{"formula": "GaBAs2", "sg": "#160", "case": "+1.5% uniaxial strain along [0001]", "xc": "DFT (PBEsol)", "a-axis length [Å]": 3.680, "c [Å]": 18.76, "density ρ [g/cm^3]": 5.218, "mean nearest-neighbour (NN) spacing [Å]": 2.187, "shortest B nearest-neighbour distance [Å]": 2.080, "maximum first-shell bond length around boron [Å]": 2.223}
{"formula": "MgIn3", "sg": "I4/mmm", "case": "Zn substituting for In (site 1 of 2), 1 in 27", "xc": "DFT (PBE)", "a-axis length [Å]": 4.579, "c [Å]": 9.580, "average nearest-neighbor distance at the 12-coordinate dopant site [Å]": 3.210, "volumetric strain based on volume per atom [%]": -1.203}
{"formula": "CaCd2P2", "sg": "P-3m1", "case": "-1.2% biaxial strain in the (0001) plane", "xc": "DFT (PBEsol)", "a-axis length [Å]": 4.201, "c [Å]": 6.990, "density ρ [g/cm^3]": 5.081, "mean nearest-neighbour (NN) spacing [Å]": 2.652, "shortest P nearest-neighbour distance [Å]": 2.579, "maximum first-shell bond length around phosphorus [Å]": 2.941, "measured": "unstrained CaCd2P2 (CaAl2Si2 type, P-3m1): density = 4.87 g/cm³ (X-ray density, X-ray diffraction); unstrained CaCd2P2 (P-3m1): a = 4.277, c = 7.031 Å (diffraction)"}
{"formula": "calcium carbide-I", "sg": "#139", "xc": "r2SCAN meta-GGA", "a-axis length [Å]": 3.873, "c [Å]": 6.406, "density ρ [g/cm^3]": 2.216, "mean nearest-neighbour (NN) spacing [Å]": 1.695, "shortest Ca nearest-neighbour distance [Å]": 2.576, "maximum first-shell bond length around calcium [Å]": 2.809, "measured": "a = 3.89, c = 6.38 Å, density = 2.2 g/cm³ (298 K)"}
{"formula": "indium nitride", "case": "+0.5% uniaxial strain along [0001]", "xc": "DFT (PBEsol)", "a-axis length [Å]": 3.536, "c [Å]": 5.749, "density ρ [g/cm^3]": 6.873, "mean nearest-neighbour (NN) spacing [Å]": 2.160, "shortest In nearest-neighbour distance [Å]": 2.160, "maximum first-shell bond length around indium [Å]": 2.170, "measured": "unstrained InN (hexagonal, P63mc): a = 3.533, c = 5.693 Å, density = 6.88 g/cm³ (298 K)"}
{"formula": "A15 V3Si", "sg": "Pm-3n", "case": "at 6 GPa", "xc": "r2SCAN meta-GGA", "a-axis length [Å]": 4.634, "density ρ [g/cm^3]": 6.036, "mean nearest-neighbour (NN) spacing [Å]": 2.386, "shortest V nearest-neighbour distance [Å]": 2.317, "maximum first-shell bond length around vanadium [Å]": 2.838, "volumetric change [%]": -2.742, "measured": "V3Si (A15, Cr3Si type, Pm-3n) at ambient pressure: a = 4.71 Å; V3Si (A15, Pm-3n) at ambient pressure: density = 5.7 g/cm³"}
{"formula": "LiBSiO4", "sg": "#82", "case": "-0.8% biaxial strain in the (001) plane", "xc": "DFT (PBEsol)", "a-axis length [Å]": 4.372, "c [Å]": 6.886, "density ρ [g/cm^3]": 2.772, "mean nearest-neighbour (NN) spacing [Å]": 1.572, "shortest Li nearest-neighbour distance [Å]": 2.000, "maximum first-shell bond length around lithium [Å]": 2.000, "measured": "unstrained LiBSiO4 (I-4): a = 4.379, c = 6.778 Å (single crystal, single-crystal diffraction)"}
{"formula": "Mo2S2SeTe", "sg": "#156", "case": "I_Te defect, 11.1% I", "xc": "rVV10", "a-axis length [Å]": 3.342, "c [Å]": 13.08, "average nearest-neighbor distance at the 3-coordinate dopant site [Å]": 2.810, "volumetric strain based on volume per atom [%]": -0.097}
{"formula": "Na3As-type lithium phosphide", "xc": "DFT (PBEsol)", "remark": "doubtful", "a-axis length [Å]": 4.198, "c [Å]": 7.501, "mean nearest-neighbour (NN) spacing [Å]": 2.456, "shortest Li nearest-neighbour distance [Å]": 2.424, "measured": "a = 4.254 Å (293 K, powder X-ray diffraction)"}
{"formula": "gadolinium vanadate", "sg": "#141", "xc": "DFT (PBE)", "a-axis length [Å]": 7.280, "c [Å]": 6.378, "density ρ [g/cm^3]": 5.349, "mean nearest-neighbour (NN) spacing [Å]": 1.831, "shortest O nearest-neighbour distance [Å]": 1.724, "maximum first-shell bond length around oxygen [Å]": 1.724, "measured": "a = 7.223, c = 6.374 Å (293 K, diffraction), density = 5.47 g/cm³ (single crystal)"}
{"formula": "Ti2AlO4", "sg": "Fd-3m", "case": "at 3 GPa", "xc": "DFT (PBEsol)", "a-axis length [Å]": 8.234, "density ρ [g/cm^3]": 4.444, "mean nearest-neighbour (NN) spacing [Å]": 1.847, "shortest Al nearest-neighbour distance [Å]": 1.757, "maximum first-shell bond length around aluminum [Å]": 1.757, "volumetric change [%]": -1.288}
{"formula": "SnBiSbSe4", "case": "Ge_Bi defect in a sheet, 1 in 4", "xc": "r2SCAN meta-GGA", "a-axis length [Å]": 4.104, "distance between the outermost atomic planes [Å]": 10.48, "average nearest-neighbor distance at the 6-coordinate dopant site [Å]": 2.899, "ΔA_atom/A_atom [%]": -1.475}